DFT results

| compound | space group | system | method | remark | result | expt. |
|---|---|---|---|---|---|---|
| In3LaAs2 | P-3m1 | - | WC | - | power reflection coefficient at 589 nm 63.20 %; n(589 nm) 2.382; optical extinction coefficient at a wavelength of 589 nm 3.802; n(193 nm) 0.649; optical extinction coefficient at a wavelength of 193 nm 2.169 | - |
| Pt₂CuIn₄ | R3̄m, No. 166 | - | r²SCAN | - | wavelength of the reflectance dip 440 nm; R_min at the reflectivity dip 51 % | - |
| VPt₃/gallium arsenide (001) interface | - | - | r²SCAN | - | interface energy E_int 0.52 J m-2 | - |
| Cs₄H₂S | I4̄2d, No. 122 | - | r²SCAN+rVV10 | - | occupation n_5p per Cs atom 6.0; VBM-referenced center of mass of the occupied Cs 5p partial DOS -8.51 eV; occupation n_1s per H atom 1.6; VBM-referenced center of mass of the occupied H 1s partial DOS -0.80 eV; occupation n_3p per S atom 5.5; VBM-referenced center of mass of the occupied S 3p partial DOS -0.29 eV | - |
| Sn₄As₂P | I4̄2m, No. 121 | - | r²SCAN+rVV10 | - | DOS at EF 0.53 per eV per atom | - |
| TiTaC2 | R-3m | - | r²SCAN, from the Fermi surface | - | mean plasma frequency 6.28 eV | - |
| Ba₂GdInTe₅ | Cmc2₁, No. 36 | - | vdW-DF2 | - | net magnetic moment μ 0.78 μB per atom | - |
| CaO₆Br₂ | C2/c, No. 15 | - | GGA-PBEsol | - | static k value 11.9 | - |
| Hf2RhSi2 | P4/mbm | - | r²SCAN | - | EFG tensor eigenvalue Vzz for Si 1.99 ×10²¹ V/m²; asymmetry parameter η of the Si EFG tensor 0.39 | - |
| TaNiP | Pnma, No. 62 | - | r²SCAN | - | DOS at EF 0.13 per eV per atom | - |
| TlBe₂F₅ | C2/c, No. 15 | conduction-band electrons | r²SCAN + spin-orbit coupling | - | maximum power factor divided by relaxation time at 300 K 4.0 ×10¹⁰ W/(m K² s); maximum power factor divided by relaxation time at 600 K 10 ×10¹⁰ W/(m K² s) | - |
| CsHg₂InCl₈ | P1̄, No. 2 | - | r²SCAN+rVV10 | - | In NQCC (absolute value) 227 MHz; highest nuclear quadrupole resonance frequency of indium 35.2 MHz | - |
| ordered AuAl₀.₅Ga₀.₅S₀.₅Se₁.₅ | P1, No. 1 | constrained to the Ag₂AlGaSSe₃ lattice | GGA-PBEsol | - | G_Hill 14.82 GPa; E_Hill 39.20 GPa; Poisson's ratio (Voigt–Reuss–Hill average) 0.323; longitudinal wave velocity of the polycrystalline aggregate 2.885 km s⁻¹; transverse acoustic velocity vT in polycrystalline form 1.477 km s⁻¹ | - |
| USn | R3̄m, No. 166 | - | GGA-PBEsol | - | length of lattice vector a 3.082 Å; unit cell dimension c 16.54 Å; theoretical density 13.06 g/cm^3; average nearest-neighbor distance 3.082 Å; shortest Sn–neighbor distance in the first coordination shell 3.082 Å; maximum distance from Sn to its first-shell neighbors 3.281 Å | - |
| CaIrO3 | Cmcm | - | HSE | - | theoretical band gap Eg 1.32 eV | band gap 0.34 eV (post-perovskite, resistivity) |
| Mn₃Co₄Pt | P4̄m2, No. 115 | under +1.5% shear between [100] and [001] | GGA-PBEsol | doubtful | electronic DOS in a window of about ±0.2 eV centered on the Fermi energy 1.067 states/eV per atom; spin polarization P close to the Fermi level -42.03 %; strain energy per atom 1.377 meV/atom; tangential stress 2.599 GPa | - |
| YAgTeS | P2₁, No. 4 | - | r²SCAN+rVV10 | - | elastic constant C11 83.0 GPa; elastic constant C12 46.5 GPa; elastic constant C13 46.5 GPa; elastic constant C22 96.6 GPa; elastic constant C23 47.0 GPa; elastic constant C33 83.4 GPa | - |
| boron nitride (BN) | F4̄3m, No. 216 | pair made of C replacing B and a vacant B site | r²SCAN | - | lowest energy found at a separation of 3.61 Å relative to the nearest-neighbor pair (charge state -2) 0.61 eV | - |
| mitrofanovite Pt3Te4 | R-3m | - | HSE12s | - | theoretical band gap Eg 0.00 eV | band gap 0 eV (trigonal layered mitrofanovite, metallic, no gap) |
| lithium manganese orthosilicate (Li₂MnSiO₄) | Pc, No. 7 | - | r²SCAN+U | - | rigidity modulus 42.2 GPa; elastic modulus (E) 109 GPa; Poisson coefficient 0.29; theoretical density 3.14 g/cm^3; bulk modulus B 88.1 GPa; universal anisotropy 0.06 | - |
| Nb₃Si₅C₈ | P3m1, No. 156 | uniaxial strain ∥ [11̄00]: +1.2% | SevenNet-0 (machine-learned potential) | - | cell volume per atom 11.8 Å3/atom | - |
| LaRhSi | P4/nmm | - | GGA-PBEsol | - | electronic DOS in a window of about ±0.2 eV centered on the Fermi energy 0.827 states/eV per atom; G_Hill 37.84 GPa; E_Hill 95.73 GPa; elastic stiffness c11 159.6 GPa; elastic stiffness c12 68.18 GPa; elastic stiffness c13 45.91 GPa | - |
| YZrCu₂Al₂ | P6̄m2, No. 187 | constrained to the YZrCu₂Ga₂ lattice | optB88-vdW | - | electronic DOS in a window of about ±0.2 eV centered on the Fermi energy 0.802 states/eV per atom | - |
| Na₄TaN₃ | Ibca, No. 73 | - | r²SCAN | - | energy above the ground-state hull 0.0 meV/atom; cohesive energy Ec 3.96 eV atom⁻¹; theoretical density 4.46 g/cm^3; formation energy E_f calculated with spin–orbit coupling (SOC) -0.626 eV atom⁻¹ | - |
| Ba3CrN3 | P63/m | (0001) surface, 5.4 Å film | GGA-PBEsol | - | theoretical minimum vertical band gap 0.380 eV | - |
| Li₄BaAs₂ | R3̄m, No. 166 | - | r²SCAN | - | cell volume per atom 20.5 Å3/atom | - |
| Cs₂SrSnI₆ | P2₁/m, No. 11 | - | r²SCAN | - | cell volume per atom 46.9 Å3/atom | - |
| brannerite-type CdV2O6 | C2/m | - | r²SCAN | - | bulk modulus B0 84 GPa | - |
| WNb3S7Te | Pm | - | r²SCAN+rVV10 | - | cell volume per atom 20.3 Å3/atom | - |
| orthorhombic magnesium tin nitride | - | (100) face, MgSnN₂-terminated, with MgSnN₂ beneath | r²SCAN | - | filled surface-state position with respect to the VB maximum 0.74 eV; unoccupied surface-state position below the conduction band edge 0.33 eV; direction-averaged surface stress (tensile positive) -1.3 N/m | - |
| silver(111) [Fm3̄m]/nickel(100) [Fm3̄m], lattice match 3 | - | - | r²SCAN+rVV10 | - | work of separation W_sep 3.13 J m-2; minimum atom–atom distance between film and substrate 2.59 Å; contact potential difference (CPD) -0.528 eV | - |
| Ti₂TaC₂N | P6₃/mmc, No. 194 | - | r²SCAN | - | theoretical density 8.49 g/cm^3; ΔE vs. competing phases 19 meV/atom; cohesive energy Ec 7.46 eV atom⁻¹; D(EF) 0.23 per eV per atom | - |